Computed values

[vdW-DF3-opt2, Reuss's bound, as under hydrostatic pressure] orthorhombic cesium lead bromide (remark: it relaxed far from the starting structure): bulk elastic modulus = 16 GPa [expt.: bulk modulus 15 GPa (orange 3D perovskite, single crystal, high-pressure single-crystal XRD)]
[DFT (r2SCAN)] Ti5MnRh4 [P4/mmm]: bulk elastic modulus = 195 GPa
[r2SCAN+rVV10] TiV3Se8 [R-3m]: bulk elastic modulus = 38 GPa
[DFT (PBEsol)] Mn2CuBe7Al2 [R-3m]: bulk elastic modulus = 143 GPa
[r2SCAN+rVV10] SbS2 [C2/m]: bulk elastic modulus = 34 GPa
[SG4] PtZnSi [F-43m]: bulk elastic modulus = 157 GPa
[r2SCAN+rVV10] MnGaCr2Te6 [R3]: bulk elastic modulus = 59 GPa
[DFT (r2SCAN)] ordered PbSe0.5S0.5 [R-3m], (1+1) SL: bulk elastic modulus = 55 GPa
[DFT (PBEsol)] Mg2IrAl3 [R-3m]: bulk elastic modulus = 106 GPa
[r2SCAN+rVV10] InGa2Cl7 [Pna2_1]: bulk elastic modulus = 14 GPa
[SevenNet-0 (machine-learned potential)] InGa5P3As3 [Pmm2]: bulk elastic modulus = 65 GPa
[DFT (r2SCAN)] Ti2FeCoSb2 [P-4m2]: bulk elastic modulus = 129 GPa